DFT results

formula & symmetry & system & functional & calculated band gap [eV] & lab value \\
\hline
BaPt$_{2}$As & I-42d & - & LDA+SOC & 0.0 & - \\
PtTe$_{5}$ (100) & Cmmm & slab thickness = 6.2 Å & r2SCAN+SOC & 0.0 & - \\
monoclinic Ba$_{2}$BiTaO$_{6}$ & - & +2% isotropic strain within the (100) plane & DD-RSH-CAM & 4.2 & Ba2BiTaO6 (R-3): band gap = 3.2 eV (film, 40 nm, optical absorption) \\
RaSiCl$_{6}$ & R-3 & - & DFT (PBEsol) & 3.2 & - \\
Ge4SSeTe2 & No. 160 & -1% isotropic strain within the (0001) plane & HSE12s & 0.3 & - \\
NaTiSe$_{4}$ & P2$_{1}$/c & biaxially strained by +3% in the (010) plane, cell otherwise fixed & DFT-LDA & 0.8 & - \\
CeBr$_{2}$Cl$_{2}$ & P2/c & - & HSE06 hybrid DFT & 2.2 & - \\
Ti$_{2}$ReB$_{2}$ & P4/mbm & - & r2SCAN meta-GGA & 0.0 & - \\
Na$_{2}$CeS$_{3}$ & C2/m & - & HSE06 hybrid DFT & 2.5 & - \\
ScGaSe2O6F2 & Pm & on the lattice of LuScSe2O6F2 & DSH & 5.4 & - \\
Sn$_{6}$S$_{2}$PoTe$_{3}$ & C2/m & +2.25% strain along [010], no Poisson relaxation & DFT-LDA & 0.0 & - \\
fcc Ar & - & at p = 2 GPa & TASK & 13.4 & Ar (Fm-3m) at ambient pressure: band gap = 14.16 eV (limit of the j=3/2 exciton series) \\
NaYPaS$_{4}$ & Imma & - & r2SCAN+rVV10 & 0.4 & - \\
BeO & Fm-3m & - & HSE06 hybrid DFT & 10.4 & BeO (P63mc): band gap = 10.5 eV (300 K, average over anisotropy) \\
Sc15Hf7Al13C28 & R3 & - & r2SCAN meta-GGA & 0.0 & - \\
Ba2MgInAu4Zn4 & C2/m & - & r2SCAN+rVV10 & 0.0 & - \\
tetragonal BaC$_{2}$ & I4/mmm & - & HSE06 hybrid DFT & 2.9 & - \\
YSc$_{4}$GaN$_{6}$ & P3m1 & fixed YSc$_{4}$InN$_{6}$ cell & TPSSh & 1.0 & - \\
VTi$_{2}$S$_{2}$Se$_{4}$ & P3m1 & fixed TaTi$_{2}$S$_{2}$Se$_{4}$ cell & HSE06+D3(BJ) & 0.0 & - \\
Ta$_{2}$NbV$_{3}$Mn$_{6}$ & Cmmm & - & HSE12 & 0.0 & - \\
CaZnVF$_{6}$ & P-31c & - & HSE06 hybrid DFT & 3.1 & - \\
FeSbO4 & I41md & +2.4% biaxial strain in the (001) plane & r2SCAN meta-GGA & 1.3 & - \\
InGa$_{2}$Ge$_{2}$ & I4/mmm & - & r2SCAN meta-GGA & 0.0 & - \\
Na$_{2}$Mn$_{3}$Br$_{6}$Cl$_{2}$ & R-3m & - & HSE06 hybrid DFT & 4.5 & - \\
CaAs & P-62m & +1% uniaxial strain along [0001] & HSE06 hybrid DFT & 0.3 & - \\
Ge$_{3}$Si$_{2}$As & R-3m & - & HSE06 hybrid DFT & 0.5 & - \\
Na$_{2}$S$_{2}$O$_{6}$·2H$_{2}$O & Pnma & - & HSE06 hybrid DFT & 7.3 & - \\
Ta$_{2}$CrRu & P4/mmm & - & HISS & 0.0 & - \\
berndtite (SnS$_{2}$) & P-3m1 & - & r2SCAN0 & 3.4 & band gap = 2.1 eV (n-type) \\
C$_{8}$H$_{16}$N$_{2}$NiS$_{2}$ & C2/c & - & HSE06 hybrid DFT & 3.7 & - \\
Ba2S5O & C2 & - & HSE06 hybrid DFT & 2.0 & - \\
Ti4O & Pm-3m & - & HSEsol & 0.0 & - \\